DFT results

spinel CdFe2O4 (space group Fd-3m); r2SCAN+U; ⟨q_Bader⟩(Cd) 1.28 e; ⟨q_Bader⟩(Fe) 1.93 e; ⟨q_Bader⟩(O) -1.28 e
La2CrTaN5 (space group P21); r2SCAN shifted to the HSE06 gap; computed absorption onset energy minus bandgap 0.25 eV; photon energy at which the direct absorption coefficient reaches 10 μm⁻¹ 1.84 eV; α_direct at λ = 589 nm 13 per μm; ideal solar conversion efficiency of a 0.5 micron thick PV cell without phonon-assisted absorption 27.7 %
La6SbSe3S2 (space group C2/m); r2SCAN+rVV10; absolute value of the nuclear quadrupole coupling constant of sulfur 1.05 MHz; max. NQR freq. (S) 0.532 MHz
Lu2O3 (space group Ia-3), at 300 K; r²SCAN; cubic anharmonic force as a percentage of the harmonic force at classical thermal displacements 14; percentage contribution of four-phonon processes to the scattering of heat-carrying phonons 2; 100 × κC/(κP + κC) 8
cubic CeO2, neutral missing cerium atom (v_{Ce}), μ_Ce at the Ce-rich limit; r²SCAN; formation enthalpy 15.6 eV
MgNi2In (space group P4/mmm); PBEsol; lowest optical-branch frequency at the BZ center (negative for an imaginary mode) 91.97 cm⁻¹; 300 K lattice-scattering resistivity in the basal plane 8.005 uOhm cm; c-axis ρe-ph at room temperature 6.694 uOhm cm; EPC constant λ 0.240; electronic MFP λe (T = 300 K) 13.42 nm
YNi2Ge (space group P63/mmc); MACE-MPA-0 (machine-learned potential); average volume per atom 17 A^3/atom
Sc8As3NS3 (space group R-3m); r²SCAN; ⟨q_Bader⟩(Sc) 1.60 e; ⟨q_Bader⟩(As) -1.89 e; ⟨q_Bader⟩(N) -2.06 e; ⟨q_Bader⟩(S) -1.68 e
Y6Ge2SbTe3 (space group C2/m); r2SCAN+rVV10; computed band gap including spin-orbit coupling 0.00 eV
InGa2BAs4 (space group R3m); PBEsol; lowest optical-branch frequency at the BZ center (negative for an imaginary mode) 39.36 cm⁻¹
Ag3SbF12 (space group P-1); r²SCAN; Bader volume averaged over Ag sites 14.7 Å^3; Bader volume averaged over Sb sites 8.2 Å^3; Bader volume averaged over F sites 15.2 Å^3
monoclinic Ga2O3, carbon–lithium complex (C_{O}–Li_{Ga}); HSE06 (remark: C_O–Li_Ga(+4) has rearranged away from the named sites); metastable ε(+3/+4) − Ev 3.25 eV; metastable Ec − ε(+3/+4) 0.94 eV
Na2Ni(CN)4·3H2O (space group P-1); r2SCAN+rVV10; second-order elastic constant C11 22.7 GPa; second-order elastic constant C12 17.0 GPa; second-order elastic constant C13 18.0 GPa; second-order elastic constant C22 50.5 GPa; second-order elastic constant C23 27.4 GPa; second-order elastic constant C33 55.8 GPa
Pt4Cu3Ga (space group I4/mmm); r²SCAN; computed band gap including spin-orbit coupling 0.00 eV
BaPt2Ga5 (space group Immm); r²SCAN; Ba-5d N(EF) per eV per Ba atom 0.23; Pt-5d N(EF) per eV per Pt atom 0.18; Ga-4s N(EF) per eV per Ga atom 0.046; Ga-4p N(EF) per eV per Ga atom 0.23
C4H11NO2S (space group Pmn21); r2SCAN+rVV10; ⟨q_Bader⟩(C) -0.04 e; ⟨q_Bader⟩(H) 0.12 e; ⟨q_Bader⟩(O) -1.40 e; ⟨q_Bader⟩(N) -1.46 e; ⟨q_Bader⟩(S) 3.11 e
CaBi2O4 (space group C2/c); r²SCAN; position of the strongest infrared absorption band 287 cm⁻¹; band strength A of the most intense IR absorption 546 km/mol; ΣI_IR 5553 km/mol; maximum polar LO phonon wavenumber 661 cm⁻¹
PtAl2 (space group Pnma); r²SCAN; 450 nm reflectance 47 %; 550 nm reflectance 46 %; 633 nm reflectance 48 %; 650 nm reflectance 48 %
Mn4GeSi3 (space group P21); Meep, on r2SCAN; contrast for dense lines and spaces on the mask 95.2 %; two-pitch best-focus delta of the mask 4.6 nm
K6Sn3As5 (space group Pmmn); r2SCAN+rVV10; average volume per atom 31 A^3/atom; vs measured: volume = 31.00 Å³/atom (diffraction)
CuHg2GaTe4 (space group I-42m); r2SCAN+rVV10; ΔE_hull 13 meV per atom; cohesive energy of the solid 2.56 eV atom⁻¹; density ρ 7.08 g/cm^3; formation energy with SOC -0.233 eV atom⁻¹
ThTcCoSi2 (space group I-4m2), (116) surface, no spin; r²SCAN; workfunction 3.9 eV
Ti(NO3)4 (space group P21/c); HSE06; computed minimum direct energy gap 4.72 eV
Cs3Li2F6 (space group I4/mmm); r²SCAN; plasma energy 1.35 eV; Fermi-surface rms average of vF 1.82 ×10⁵ m/s; ρ·λ 50.7 ×10⁻¹⁶ Ω m²; plasma frequency along the direction where it is lowest 0.07 eV; ωp,max 1.65 eV; product of bulk resistivity and mean free path (ρ0λ) along the optimal axis 33.9 ×10⁻¹⁶ Ω m²